{"formula": "orthorhombic RbMnUTe5", "sg": "#51", "xc": "r2SCAN+rVV10", "energy above the convex hull [meV/atom]": 46, "atomisation energy per atom [eV/atom]": 3.65, "total density of states (TDOS) at EF [per eV per atom]": 0.39, "band-structure Sommerfeld coefficient γ_band [mJ/(mol K²)]": 7.28, "volumetric mass density [g/cm3]": 6.51, "ΔEf with SOC [eV/atom]": -0.801}
{"formula": "tetragonal Y2CoAl8", "sg": "#123", "xc": "r²SCAN", "energy above the convex hull [meV/atom]": 19, "atomisation energy per atom [eV/atom]": 4.24, "total density of states (TDOS) at EF [per eV per atom]": 0.29, "band-structure Sommerfeld coefficient γ_band [mJ/(mol K²)]": 7.4, "volumetric mass density [g/cm3]": 3.84}
{"formula": "tetragonal PtAu2Zn", "sg": "#99", "xc": "r²SCAN", "energy above the convex hull [meV/atom]": 80, "atomisation energy per atom [eV/atom]": 3.74, "total density of states (TDOS) at EF [per eV per atom]": 0.28, "band-structure Sommerfeld coefficient γ_band [mJ/(mol K²)]": 2.64, "volumetric mass density [g/cm3]": 17.08, "ΔEf with SOC [eV/atom]": -0.224}
{"formula": "marcasite-type FeSe2", "sg": "#58", "xc": "r²SCAN", "lowest ω_opt(Γ) (< 0 if imaginary) [cm⁻¹]": 152.4, "direction-averaged CLTE at 300 K [ppm/°C]": 9.072, "Gruneisen gamma at 300 K": 1.501, "Cp at 300 K [J/(mol K)]": 68.64, "standard entropy at 298.15 K [J/(mol K)]": 77.58, "measured": "heat capacity = 72.9 J/(mol K) (298.15 K, quoted from a thermodynamic data assessment), standard entropy = 86.79 J/(mol K) (298.15 K, quoted from a thermodynamic data assessment)"}
{"formula": "monoclinic OsSbSe", "sg": "#14", "xc": "r²SCAN", "phonon entropy at 50 K [J/(mol K)]": 6.3, "phonon entropy at 100 K [J/(mol K)]": 27.6, "phonon entropy at 200 K [J/(mol K)]": 66.3, "phonon entropy at 298 K [J/(mol K)]": 93.3, "phonon entropy at 600 K [J/(mol K)]": 144.0, "phonon entropy at 1000 K [J/(mol K)]": 181.8}
{"formula": "tetragonal SrAl4", "sg": "#139", "xc": "PET-OMAD-S (machine-learned potential)", "lowest ω_opt(Γ) (< 0 if imaginary) [cm⁻¹]": 65.33, "direction-averaged CLTE at 300 K [ppm/°C]": 19.73, "Gruneisen gamma at 300 K": 1.728, "Cp at 300 K [J/(mol K)]": 117.95, "standard entropy at 298.15 K [J/(mol K)]": 157.15}
{"formula": "cubic MgCu4Al", "sg": "#216", "xc": "r²SCAN", "energy above the convex hull [meV/atom]": 57, "atomisation energy per atom [eV/atom]": 3.61, "total density of states (TDOS) at EF [per eV per atom]": 0.44, "band-structure Sommerfeld coefficient γ_band [mJ/(mol K²)]": 6.24, "volumetric mass density [g/cm3]": 6.34}
{"formula": "CoSi", "sg": "Pnma", "xc": "PBEsol+DMFT", "electronic specific heat coefficient [mJ/(mol K²)]": 4.668, "measured": "CoSi (P213): Sommerfeld coefficient = 1 mJ/(mol K²) (at a low temperature, from the heat capacity, on a single crystal)"}